DFT results

Experiment gives unstrained NiFe (alloy, Fm-3m) an ordered moment of 2.6 μB (for Fe, neutron diffuse scattering).
Q: What does r²SCAN give for L10 NiFe [P4/mmm] (+0.75% uniaxial strain along [110])?
A: The N(E) within ~0.2 eV of EF is 0.607 states/eV per atom, the Fermi-surface average of vF is 5.291 10⁵ m/s, the spin polarization ratio near the Fermi energy is -56.03 % and the maximum local spin moment is 2.954 μB.

Q: What does GW (G0W0 from HSE06) give for tetragonal CuHg2GaSe4 [No. 121]?
A: The Z(VBM) is 0.72 and the spectral weight of the quasiparticle peak at the CBM is 0.76.

Task: estimate the HSE06 + SOC result for holes in ZnAlSbTe [R3m].
Answer: S (300 K, doping 1e+18 cm⁻³) 392 μV/K, S (300 K, doping 1e+19 cm⁻³) 216 μV/K, S (300 K, doping 1e+20 cm⁻³) 91 μV/K and S (300 K, doping 1e+21 cm⁻³) 27 μV/K

Task: estimate the r²SCAN result for a neutral Pt-site vacancy (VPt) in orthorhombic Pt3Si [No. 62] (site 8d at 0.18 0.05 0.69, Pt-rich).
Answer: defect formation enthalpy ΔHf 0.8 eV